According to vdW-DF3-opt2, orthorhombic cadmium stannate has a volume of 12.8 Å3/atom. Measurements on it find a volume of 12.51 Å³/atom (diffraction).

According to r2SCAN+rVV10, triclinic C₁₈H₁₄Cl₂PdS₂ [P1̄] has a volume of 11.6 Å3/atom.

According to r2SCAN+rVV10 with HSE06 band edges, MnPt(110) (P4/mmm) on an YCuS₂(100) (Pnma) substrate, fit 3 (remark: this method failed a lab check: a barrier's change between two metals on one substrate) has a Φ_Bn of 0.981 eV and a Φ_Bp of 1.67 eV.

At the r²SCAN level, orthorhombic Fe-Co-Pt-Ni compound FeCoPtNi [Pmmm] (biaxial ε_∥ = -0.5%, (001) plane) shows a DOS near E_F (about ±0.2 eV) of 0.492 states/eV per atom, a spin polarization around the Fermi energy of -41.33 % and a maximum atom-resolved spin moment of 3.122 μB.

At the r²SCAN level, ErZnAl [P63/mmc] (remark: metallic, and in good metals electrons carry most of the heat) shows a ratio of bulk modulus to shear modulus of 1.30, a longitudinal speed of sound of 4.71 km s⁻¹, a S-wave velocity V_S of 2.90 km s⁻¹, a Debye sound velocity v_D of 3.20 km s⁻¹, a T_Debye of 352 K and a minimum lattice thermal conductivity of 0.80 W/(m·K).

At the rev-vdW-DF2 level, Au5Zn4Ge [P4/mmm] (at 4 GPa) shows a DOS near E_F (about ±0.2 eV) of 0.228 states/eV per atom.

According to SevenNet-l3i5 (machine-learned potential), TiNbC [I41md] has a polycrystalline shear modulus in the Voigt-Reuss-Hill approximation of 58.76 GPa, an E_Hill of 153.4 GPa, an elastic stiffness c11 of 214.4 GPa, an elastic stiffness c12 of 75.49 GPa, an elastic stiffness c13 of 101.4 GPa and an elastic stiffness c33 of 194.2 GPa.

According to r2SCAN+rVV10 with HSE06 band edges, a Te vacancy in tetragonal silver aluminum telluride [I4̄2d] has a (0/2+) CTL above the VBM of 0.27 eV, a (0/2+) CTL below the CBM of 1.85 eV, a (1−/0) CTL above the VBM of 1.08 eV, a (1−/0) CTL below the CBM of 1.03 eV, a (2−/1−) CTL above the VBM of 1.58 eV and a (2−/1−) CTL below the CBM of 0.54 eV.

At the r²SCAN level, trigonal LaPdCrO₆ (lanthanum palladium chromium oxide) [P3̄1c] shows a Curie temperature T_C of 20 K, a magnetic transition temperature (MFA) of 26 K, a Curie–Weiss temperature of 26 K, a width of the magnon spectrum of 19 meV, a spin-wave stiffness constant D of 60 meV Å² and an exchange stiffness parameter of 0.21 pJ/m.

According to r2SCAN+U, monoclinic RaWF₆ (radium tungsten fluoride) [C2/m] has a magnitude of m_s(W) with SOC of 0.91 μB and a total spin magnetic moment with spin-orbit coupling of 1.96 μB per formula unit.

According to HSE, the complex formed by a Mg dopant on a Hf site and a H interstitial defect in HZO [Pc] (ordered alloy) has a metastable (1−/0) CTL above the VBM of 0.87 eV, a metastable (1−/0) CTL below the CBM of 4.71 eV, a metastable (3−/2−) CTL above the VBM of 3.28 eV and a metastable (3−/2−) CTL below the CBM of 2.31 eV.

At the r2SCAN+U level, cubic Na₆NiF₈ (sodium nickel fluoride) [Fm3̄m] shows an energy above hull (E_hull) of 0.0 meV/atom and a ρ_calc of 3.03 g/cm3.

According to r²SCAN, orthorhombic Ba-In-Ga compound Ba₃In₃Ga₈ [Immm] has a resistivity–mean free path product along the worst axis of 32.3 ×10⁻¹⁶ Ω m².

At the PET-MAD-S 1.6 (machine-learned potential) level, HfZrCu2SnSiP2 [Pmm2] (1 + 1 superlattice) shows a polycrystalline shear modulus in the Voigt-Reuss-Hill approximation of 74.52 GPa, an E_Hill of 187.3 GPa, a largest normal-mode wavenumber at the simulation cell's Brillouin-zone center of 349.2 cm⁻¹, a ν_H of 0.257, a longitudinal sound speed in the polycrystalline material of 5.416 km s⁻¹ and a transverse wave speed c_T in a polycrystalline solid of 3.098 km s⁻¹.

According to r2SCAN+U+rVV10, monoclinic K₃Ti₂Br₉ (potassium titanium bromide) [P2₁] has a magnetic transition temperature (MFA) of 66 K, a Curie–Weiss temperature of -62 K, a width of the magnon spectrum of 12 meV and a speed of the fastest magnons of 8.0 km s⁻¹.

At the HSE level, monoclinic Cs₂Cd₇SnSe₁₀ (cesium cadmium tin selenide) [C2/c] shows a calculated smallest direct band-gap energy E_g,dir of 1.82 eV.

At the HSE level, a (100) slab of tetragonal TiV₂N (titanium vanadium nitride) [P4/nmm] (d_slab = 6.0 Å) (remark: doubtful: it includes the strain energy of another functional's geometry) shows a surface energy σ of 2.94 J m-2.

According to HSE06+SOC, holes in Ba5Se4S [Immm] has a thermoelectric power (TEP) at 900 K with doping of 1e+18 per cubic centimetre of 721 μV K⁻¹, a thermoelectric power (TEP) at 900 K with doping of 1e+19 per cubic centimetre of 523 μV K⁻¹, a thermoelectric power (TEP) at 900 K with doping of 1e+20 per cubic centimetre of 328 μV K⁻¹ and a thermoelectric power (TEP) at 900 K with doping of 1e+21 per cubic centimetre of 158 μV K⁻¹.

According to r²SCAN, hexagonal calcium hydride has an energy above hull (E_hull) of 61 meV/atom, a cohesive energy per atom of 2.86 eV atom⁻¹ and a ρ_calc of 2.10 g/cm3. As measured, CaH2 (Pnma) has a cohesive energy of 2.75 eV per atom and a density of 1.9 g/cm³ (298 K).

At the r2SCAN+rVV10 level, amorphous Y₂O₃–HfO₂–Al₂O₃ (29.8 mol% Y₂O₃, 47.3 mol% HfO₂, 22.9 mol% Al₂O₃) (remark: a learned potential made the glass) shows an electronic contribution to the dielectric constant of 3.77 and a static dielectric constant of 17.1.

According to r2SCAN+U, triclinic Zr₉VO₂₀ (zirconium vanadium oxide) [P1] has an energy above hull (E_hull) of 49 meV/atom and a ρ_calc of 5.69 g/cm3.

According to HSE, B2 IrAl [Pm3̄m] (-2.25% uniaxial deformation along [001], cell otherwise fixed) has a lowest ω_opt(Γ) (< 0 if imaginary) of 307.5 cm⁻¹.

At the r2SCAN+rVV10 level, La6SbS5 [C2/m] (remark: metallic, and in good metals electrons carry most of the heat) shows a ratio of bulk modulus to shear modulus of 1.90, a longitudinal speed of sound of 4.86 km s⁻¹, a S-wave velocity V_S of 2.70 km s⁻¹, a Debye sound velocity v_D of 3.01 km s⁻¹, a T_Debye of 299 K and a minimum lattice thermal conductivity of 0.64 W/(m·K).

According to r²SCAN, monoclinic Ba-Pt-Sn compound Ba₃Pt₂Sn₄ [C2/m] has a ħω_p of 2.75 eV, a v_F,rms of 4.08 ×10⁵ m/s, a ρ·λ of 28.8 ×10⁻¹⁶ Ω m², an ω_p,min of 1.76 eV, a largest principal value of ω_p of 3.47 eV and a ρλ along the most favorable axis of 19.0 ×10⁻¹⁶ Ω m².

At the r2SCAN+rVV10 level, KBaUS4 [I4mm] shows a magnetic moment per atom of 0.00 μB per atom.

At the r²SCAN level, tetragonal Ni₇SbP₂ [I4/mmm] shows a ⟨q_Bader⟩(Ni) of 0.08 e, a ⟨q_Bader⟩(Sb) of 0.25 e and a ⟨q_Bader⟩(P) of -0.39 e.

According to HSE, an Al dopant on a Ge site in orthorhombic lithium metagermanate [Cmc2₁] has a (0/1+) CTL above the VBM of 0.97 eV, a (0/1+) CTL below the CBM of 4.70 eV, a (1−/0) CTL above the VBM of 1.64 eV and a (1−/0) CTL below the CBM of 4.03 eV.

At the GGA-PBEsol level, orthorhombic Y₂HfO₅ (yttrium hafnium oxide) [Cmcm] shows a ΔH_f of -3.60 eV atom⁻¹.

According to r²SCAN, the (0001) surface of Rb2ZrF6 [P-3m1] (ending in Rb over 3 F, from the bulk band edges) has a surface ionisation energy of 8.52 eV.

At the GGA-PBEsol level, triclinic Ge₆TeSe₃S₂ [P1] (biaxial ε_∥ = -1%, (001) plane) shows a strain energy per atom of 1.832 meV/atom and a mean biaxial stress (tension positive) of -1.245 GPa.

At the r2SCAN with HSE06 band edges level, NiZn on c-BN(001) (remark: this method failed its lab check) shows a Φ_Bn of 3.69 eV and a Φ_Bp of 2.09 eV.

According to r²SCAN, trigonal Rb₂GdTmO₄ (rubidium gadolinium thulium oxide) [P3̄m1] has a spacing between the uppermost valence band and the next one of like spin of 0.01 eV.